Electron affinity
- Re: 0.060 eV
- V: 0.53 eV